DFT results

r2SCANh predicts that titanium dioxide [P6₂22] (under an applied pressure of 6 GPa) has a calculated lowest direct bandgap of 5.153 eV. When TiO2 (anatase, I41/amd) at ambient pressure is measured, the smallest direct gap is 3.98 eV (experiment quoted from earlier work).